Calculated properties

compound, space group, system, functional, remark, result, measured
HgMn₂O₄, "I4₁/amd, no. 141", -, DFT-r2SCAN, -, magnetization M 0.00 Bohr magnetons per atom, -
K₄CdP₂, "R3̄m, no. 166", -, DFT-r2SCAN, -, heat of formation -0.47 eV/atom, -
scheelite-type RbIO₄, -, -, the RPA on formation and cohesion (on PBEsol's orbitals), -, atomisation energy per atom within the random phase approximation (RPA) 2.66 eV/atom, -
Sr₂CuO₃, "Immm, no. 71", -, DFT-r2SCAN, -, V/N 14.5 Å3/atom, volume 14.54 Å³/atom (diffraction)
WO₃, "Cmcm, no. 63", -, r²SCANh, -, calculated band gap 1.78 eV, WO3 (P21/c): band gap 2.7 eV
LiNi₂Al, "Fm3̄m, no. 225", -, DFT-PBEsol, -, ρ 5.67 g/cm3; electronic density of states at the Fermi level N(EF) 0.66 per eV per atom, -
TaInN2, P3m1, -, DFT-PBEsol, without LO-TO splitting, maximum zone-center phonon frequency (no LO-TO splitting) 742 1/cm, -
SrCd₂Ge₂, "I4/mmm, no. 139", -, isotropic Eliashberg theory in PBEsol, -, superconducting Tc within the isotropic approximation to Eliashberg theory 4.6 K, -
Cu₂BeSiTe₄, "I4̄, no. 82", -, DFT-r2SCAN, -, ρ 5.60 g/cm3; crystal binding energy relative to isolated atoms 3.37 eV/atom, -
GaBAsSb, "R3m, no. 160", +0.8% biaxial strain in the (0001) plane, DFT-r2SCAN, -, calculated band gap 0.94 eV, -
TiMoC, "I4₁md, no. 109", -, DFT-PBEsol, -, heat of formation -0.45 eV/atom, -
FeMoCl6, Cc, -, r²SCAN+rVV10, -, "calculated smallest direct band-gap energy Eg,dir 0.49 eV", -